{"formula": "BiSbOSe2", "sg": "P4/nmm", "xc": "r²SCAN+rVV10", "theoretical direct gap E_g^dir [eV]": 0.05, "bandgap calculated with spin–orbit coupling (SOC) [eV]": 0.07}
{"formula": "Pb₂O₃ (dilead trioxide)", "sg": "No. 167", "xc": "HSE06 hybrid DFT", "theoretical direct gap E_g^dir [eV]": 1.96, "bandgap calculated with spin–orbit coupling (SOC) [eV]": 1.33, "theoretical smallest same-k valence-to-conduction gap with SOC [eV]": 1.95}
{"formula": "Bi1 Cl6 H1 K2", "sg": "No. 1", "xc": "r²SCAN+rVV10", "theoretical direct gap E_g^dir [eV]": 4.27, "bandgap calculated with spin–orbit coupling (SOC) [eV]": 3.30}
{"formula": "BaCeO₃ (barium cerium oxide)", "sg": "No. 74", "xc": "HSE06 hybrid DFT", "theoretical direct gap E_g^dir [eV]": 4.12, "bandgap calculated with spin–orbit coupling (SOC) [eV]": 3.84, "theoretical smallest same-k valence-to-conduction gap with SOC [eV]": 3.84, "lab value": "BaCeO3 (perovskite, Pnma): band gap = 3.2 eV"}
{"formula": "Br6 Cu1 Ir1 K1", "sg": "No. 5", "xc": "HSE06 hybrid DFT", "theoretical direct gap E_g^dir [eV]": 1.43}
{"formula": "Ba3 Br8 Pb1", "sg": "No. 139", "xc": "r²SCAN+rVV10", "theoretical direct gap E_g^dir [eV]": 4.04, "bandgap calculated with spin–orbit coupling (SOC) [eV]": 3.25}
{"formula": "Cs2 Na2 Np1 Se4", "sg": "No. 12", "xc": "HSE06 hybrid DFT", "theoretical direct gap E_g^dir [eV]": 2.26}
{"formula": "Al3 N1 O3", "sg": "No. 166", "xc": "HSE06 hybrid DFT", "theoretical direct gap E_g^dir [eV]": 5.86, "bandgap calculated with spin–orbit coupling (SOC) [eV]": 5.86}
{"formula": "Ba1 Ge2 Hg1 O6", "sg": "No. 14", "xc": "r2SCAN meta-GGA", "theoretical direct gap E_g^dir [eV]": 2.50}
{"formula": "Sr3Co3O8", "sg": "Cm", "xc": "HSE06 hybrid DFT", "theoretical direct gap E_g^dir [eV]": 1.25}
{"formula": "HgMnTiI6", "sg": "P312", "xc": "HSE06 hybrid DFT", "theoretical direct gap E_g^dir [eV]": 0.23}
{"formula": "Cd1 Cl4 In2", "sg": "No. 55", "xc": "r²SCAN+rVV10", "theoretical direct gap E_g^dir [eV]": 1.78}
{"formula": "BiPdCl6", "sg": "C2/m", "xc": "r²SCAN+rVV10", "theoretical direct gap E_g^dir [eV]": 0.38, "bandgap calculated with spin–orbit coupling (SOC) [eV]": 0.17}
{"formula": "Ca1 O8 S2 Sn1", "sg": "No. 164", "xc": "r2SCAN meta-GGA", "theoretical direct gap E_g^dir [eV]": 3.97, "bandgap calculated with spin–orbit coupling (SOC) [eV]": 3.88}
{"formula": "ZnScVO4", "sg": "C2/m", "xc": "HSE06 hybrid DFT", "theoretical direct gap E_g^dir [eV]": 2.88}
{"formula": "Bi1 K1 Te2", "sg": "No. 166", "xc": "HSE06 hybrid DFT", "theoretical direct gap E_g^dir [eV]": 1.83, "bandgap calculated with spin–orbit coupling (SOC) [eV]": 0.81}
{"formula": "ZnAl2Se4", "sg": "Pm", "xc": "HSE06 hybrid DFT", "theoretical direct gap E_g^dir [eV]": 2.15, "bandgap calculated with spin–orbit coupling (SOC) [eV]": 2.14, "lab value": "ZnAl2Se4 (I-4): band gap = 3.52 eV (13 K, optical energy gap)"}
{"formula": "Cu3 S1 Se2 Ta1 Te1", "sg": "No. 8", "xc": "HSE06 hybrid DFT", "theoretical direct gap E_g^dir [eV]": 2.81, "bandgap calculated with spin–orbit coupling (SOC) [eV]": 2.12, "theoretical smallest same-k valence-to-conduction gap with SOC [eV]": 2.79}
{"formula": "Br2 Cl4 Hf1 Rb2", "sg": "No. 139", "xc": "r²SCAN+rVV10", "theoretical direct gap E_g^dir [eV]": 3.96, "bandgap calculated with spin–orbit coupling (SOC) [eV]": 3.77}